DFT results

When AgCuIn2Se4 [I-42m] is calculated with r2SCAN+rVV10, the energy above the convex hull is 6 meV per atom, the cohesive energy of the solid is 3.44 eV per atom, the electronic density of states at the Fermi level N(EF) is 0.003 per eV per atom, the bare Sommerfeld coefficient is 0.056 mJ/(mol K²) and the D_calc is 5.77 g/cm³. We ran r2SCAN on rock-salt CdO and found that its 300 K volume is 13.21 Å^3/atom, its density ρ at T = 300 K is 8.07 g/cm³, its bulk modulus without zero-point or thermal effects is 148 GPa, its bulk modulus at 0 K is 144 GPa, its bulk modulus at 300 K is 140 GPa and its heat capacity at constant pressure (T = 300 K) is 45.4 J/(mol K). Experiment gives it a volume of 12.94 Å³/atom (diffraction), a density of 8.15 g/cm³ (rock-salt), a bulk modulus of 140 GPa and a heat capacity of 43.4 J/(mol K) (298.15 K, evaluated compilation). When NiCuAg3 [Cm] (at 4 GPa) is calculated with PBEsol+DMFT, the Sommerfeld coefficient γ is 8.205 mJ/(mol K²). We ran PBEsol+DMFT on Fe3Al2Si [P-3m1] (+1% biaxial strain in the (0001) plane) and found that its Sommerfeld coefficient γ is 22.062 mJ/(mol K²). We ran r2SCAN on L12 LuPt3 [Pm-3m] and found that its energy above the convex hull is 0.0 meV per atom, its cohesive energy of the solid is 6.46 eV per atom, its electronic density of states at the Fermi level N(EF) is 0.74 per eV per atom, its bare Sommerfeld coefficient is 7.00 mJ/(mol K²), its D_calc is 18.98 g/cm³ and its SOC-corrected formation energy is -1.085 eV per atom. When Tl3Cr2USe6 [C2/m] is calculated with r2SCAN+rVV10, the energy above the convex hull is 19 meV per atom, the cohesive energy of the solid is 3.93 eV per atom, the electronic density of states at the Fermi level N(EF) is 0.33 per eV per atom, the bare Sommerfeld coefficient is 9.4 mJ/(mol K²), the D_calc is 7.84 g/cm³ and the SOC-corrected formation energy is -0.834 eV per atom. When Co8Al [I4/mmm] is calculated with PBEsol+DMFT, the Sommerfeld coefficient γ is 134.73 mJ/(mol K²). When MoWPt8 [P4/m] is calculated with PBEsol+DMFT, the Sommerfeld coefficient γ is 21.72 mJ/(mol K²). When Ti3Ir2Cu [Cmmm] is calculated with r2SCAN, the energy above the convex hull is 12 meV per atom, the cohesive energy of the solid is 6.06 eV per atom, the electronic density of states at the Fermi level N(EF) is 0.47 per eV per atom, the bare Sommerfeld coefficient is 6.72 mJ/(mol K²), the D_calc is 11.2 g/cm³ and the SOC-corrected formation energy is -0.696 eV per atom. When Cu3Ag [Cmcm] is calculated with r2SCAN, the energy above the convex hull is 96 meV per atom, the cohesive energy of the solid is 3.54 eV per atom, the electronic density of states at the Fermi level N(EF) is 0.30 per eV per atom, the bare Sommerfeld coefficient is 2.80 mJ/(mol K²) and the D_calc is 9.56 g/cm³. We ran r2SCAN on Zn2Ga7Al2 [C2/m] and found that its energy above the convex hull is 125 meV per atom, its cohesive energy of the solid is 2.60 eV per atom, its electronic density of states at the Fermi level N(EF) is 0.32 per eV per atom, its bare Sommerfeld coefficient is 8.2 mJ/(mol K²) and its D_calc is 5.71 g/cm³. We ran r2SCAN on Y2ScAu6 [C2/m] and found that its energy above the convex hull is 94 meV per atom, its cohesive energy of the solid is 4.46 eV per atom, its electronic density of states at the Fermi level N(EF) is 0.50 per eV per atom, its bare Sommerfeld coefficient is 10.62 mJ/(mol K²), its D_calc is 12.75 g/cm³ and its SOC-corrected formation energy is -0.821 eV per atom. We ran PBEsol+DMFT on K2HfRuO6 [Fm-3m] and found that its Sommerfeld coefficient γ is 33.30 mJ/(mol K²). We ran r2SCAN on Ca2GaN [P2_1/m] and found that its energy above the convex hull is 101 meV per atom, its cohesive energy of the solid is 3.67 eV per atom, its electronic density of states at the Fermi level N(EF) is 0.33 per eV per atom, its bare Sommerfeld coefficient is 3.12 mJ/(mol K²) and its D_calc is 3.09 g/cm³. We ran PBEsol+DMFT on CaFeIrGe2 [F222] (F222 order) and found that its Sommerfeld coefficient γ is 26.820 mJ/(mol K²). When La2MnO6 [C2/c] is calculated with r2SCAN+U, the vibrational entropy S_vib at T = 50 K is 16.2 J/(mol K), the vibrational entropy S_vib at T = 100 K is 59.4 J/(mol K), the vibrational entropy S_vib at T = 200 K is 141.3 J/(mol K), the vibrational entropy S_vib at T = 298 K is 206.1 J/(mol K), the vibrational entropy S_vib at T = 600 K is 342.0 J/(mol K) and the vibrational entropy S_vib at T = 1000 K is 450.9 J/(mol K). We ran r2SCAN on MgZn2O3 [Cc] and found that its vibrational entropy S_vib at T = 50 K is 7.8 J/(mol K), its vibrational entropy S_vib at T = 100 K is 29.4 J/(mol K), its vibrational entropy S_vib at T = 200 K is 75.6 J/(mol K), its vibrational entropy S_vib at T = 298 K is 117.6 J/(mol K), its vibrational entropy S_vib at T = 600 K is 207.6 J/(mol K) and its vibrational entropy S_vib at T = 1000 K is 280.8 J/(mol K). We ran PET-OMAD-S (machine-learned potential) on InSe [Pnnm] and found that its softest optical mode frequency at q = 0 (negative if unstable) is 32.34 cm^-1, its average linear thermal expansion coefficient at 300 K is 2.920 ppm/K, its mode-averaged Grüneisen parameter at T = 300 K is 0.122, its isobaric heat capacity at 300 K is 48.28 J/(mol K) and its 298.15 K entropy is 85.58 J/(mol K). When InSe (phase not stated) is measured, the linear thermal expansion coefficient is 16 10⁻⁶/K (in the basal plane, 300 K), the heat capacity is 49.8 J/(mol K) (powder, 298.15 K, average of two measurements) and the standard entropy is 19.5 cal/(mol K) (298 K). We ran r2SCAN on In2Rh2O7 [Fd-3m] and found that its energy above the convex hull is 41 meV per atom, its cohesive energy of the solid is 4.55 eV per atom, its electronic density of states at the Fermi level N(EF) is 0.38 per eV per atom, its bare Sommerfeld coefficient is 10.0 mJ/(mol K²) and its D_calc is 7.39 g/cm³. We ran r2SCAN on double perovskite Ba2ScSbO6 and found that its vibrational entropy S_vib at T = 50 K is 14 J/(mol K), its vibrational entropy S_vib at T = 100 K is 57 J/(mol K), its vibrational entropy S_vib at T = 200 K is 147 J/(mol K), its vibrational entropy S_vib at T = 298 K is 221 J/(mol K), its vibrational entropy S_vib at T = 600 K is 376 J/(mol K) and its vibrational entropy S_vib at T = 1000 K is 499 J/(mol K). When CoIr2 [Cmcm] is calculated with r2SCAN, the energy above the convex hull is 33 meV per atom, the cohesive energy of the solid is 6.29 eV per atom, the electronic density of states at the Fermi level N(EF) is 0.78 per eV per atom, the bare Sommerfeld coefficient is 5.49 mJ/(mol K²), the D_calc is 18.53 g/cm³ and the SOC-corrected formation energy is 0.026 eV per atom. We ran r2SCAN on Ca2Rh2Bi [C2/c] and found that its energy above the convex hull is 65 meV per atom, its cohesive energy of the solid is 4.07 eV per atom, its electronic density of states at the Fermi level N(EF) is 0.31 per eV per atom, its bare Sommerfeld coefficient is 3.65 mJ/(mol K²), its D_calc is 7.24 g/cm³ and its SOC-corrected formation energy is -0.573 eV per atom. When Ba2YOsO6 [Fm-3m] is calculated with r2SCAN, the vibrational entropy S_vib at T = 50 K is 23 J/(mol K), the vibrational entropy S_vib at T = 100 K is 76 J/(mol K), the vibrational entropy S_vib at T = 200 K is 174 J/(mol K), the vibrational entropy S_vib at T = 298 K is 249 J/(mol K), the vibrational entropy S_vib at T = 600 K is 405 J/(mol K) and the vibrational entropy S_vib at T = 1000 K is 528 J/(mol K). When Yb3P6O6N8 [P-3] is calculated with r2SCAN, the vibrational entropy S_vib at T = 50 K is 58 J/(mol K), the vibrational entropy S_vib at T = 100 K is 133 J/(mol K), the vibrational entropy S_vib at T = 200 K is 276 J/(mol K), the vibrational entropy S_vib at T = 298 K is 400 J/(mol K), the vibrational entropy S_vib at T = 600 K is 697 J/(mol K) and the vibrational entropy S_vib at T = 1000 K is 959 J/(mol K).